Formula; Symmetry; System; Theory; Result; experiment
SrNi2GeP; I4mm; -; r2SCAN; "wavelength (dip in reflectance) 440 nm; reflectance (dip in reflectance) 33 %"; -
Mn2S4Ti; Imma; -; r2SCAN; states at the Fermi level 0.19 per eV per atom; -
Ba3Ta6Si4O26; P-62m; (11-20) surface, ending in O over 2 Ta and, on the other side, ending in 2 O over 2 O and Ta4O2; r2SCAN; "mean surface energy 1.60 J/m²; mean tensile surface stress averaged over directions 0.4 N/m"; -
C4H8K2N4NiO10; P2_1/c; -; r2SCAN+U+rVV10; "hole mass (at 6° from a) 4.9 m_e; hole mass (at 6° from the normal to the ab plane) 7.5 m_e"; -
MnSnSr; P4/nmm; at 2 GPa; CHGNet 0.3.0 (machine-learned potential); volume 26.6 Å³ per atom; MnSnSr (P4/nmm) at ambient pressure: volume = 28.01 Å³/atom (diffraction)
AcF8NaSr2; Pmmm; -; r2SCAN; "electron density of states mass 0.53 m_e; effective density of conduction states at 300 K 9.6e+18 per cm³; distance to the next conduction band 0.88 eV; hole mass 4.1 m_e; hole density of states mass 13 m_e; effective density of valence states at 300 K 1.1e+21 per cm³"; -
Co3InTi2; P4/mmm; -; r2SCAN with spin–orbit coupling; spin magnetisation 0.16 T; -
CaHfNi10; Pmmm; -; r2SCAN; "quadrupole coupling size (Hf) 1987 MHz; highest NQR line (Hf) 425 MHz"; -
AlNO2Zn2; Cmc2_1; -; r2SCAN; mean electron effective mass 0.27 electron masses; -
Ho2O3; C2/m; at 300 K; r2SCAN; "cubic forces at classical thermal displacements percent of harmonic 15; four phonon percent of heat carrying phonons scattering 13; tunnelling percent of conductivity 11"; -
Al4GaPt; I4_1/amd; -; r2SCAN; "states at the Fermi level per eV per atom of its element (Pt 5d) 0.058; states at the Fermi level per eV per atom of its element (Ga 4s) 0.022; states at the Fermi level per eV per atom of its element (Ga 4p) 0.26; states at the Fermi level per eV per atom of its element (Al 3p) 0.20"; -
GeRuV; P-3m1; -; r2SCAN; "mean Bader charge (V) 0.96 e; mean Bader charge (Ru) -0.82 e; mean Bader charge (Ge) -0.14 e"; -